DFT results

orthorhombic HgZnS2 [Pna2_1] by PET-MAD-S 1.6 (machine-learned potential) => V/N 22.6 Å^3/atom
Hf4ZrS5Se5 [P3m1] by r²SCAN+D3(BJ) => V/N 23.8 Å^3/atom
tetragonal BeHgSnSe4 [I-4] by r²SCAN => V/N 26.2 Å^3/atom
B1 zirconium carbide, -2% uniaxial strain parallel to [111] by HSE => V/N 12.8 Å^3/atom [expt.: unstrained ZrC (Fm-3m): volume 12.98 Å³/atom (298 K, diffraction)]
tetragonal KMg2SbP [P4/nmm] by rev-vdW-DF2 => V/N 25.4 Å^3/atom
In3SbS6 [P21/m] by r²SCAN+rVV10 => V/N 23.0 Å^3/atom
TmYO2(OH)2 [Pm] by r²SCAN => V/N 10.7 Å^3/atom
monoclinic LiLa2LuSi2O8F2 [P2_1] by r²SCAN => V/N 12.8 Å^3/atom
tetragonal Ta2Sn [I4/mmm] by HSE => V/N 18.9 Å^3/atom
B2 thallium bromide by r²SCAN+rVV10 => V/N 30.7 Å^3/atom [expt.: volume 31.52 Å³/atom (diffraction)]
tetragonal TiZn2Si [P4/mmm], (001)-plane biaxial strain: +1% by r²SCAN => V/N 14.2 Å^3/atom
orthorhombic CsLiCu2Br4 [I222] by MACE-MPA-0+D3(BJ) (machine-learned potential) => V/N 31.3 Å^3/atom